Within r²SCANh, Ga15Mo8AsO48 [Fmm2] is found to have a theoretical band gap of 0.68 eV.
Within AM05, GaSb [R-3m] is found to have a theoretical band gap of 0.00 eV. Experiment gives GaSb (F-43m) a band gap of 0.8 eV (80 K, optical absorption edge).
Co3In2 [P-3m1] was studied in r²SCAN+SOC, where its theoretical band gap equals 0.00 eV.
Within r2SCAN, CrFe3Ir12 [P4/mmm] is found to have a theoretical band gap of 0.00 eV.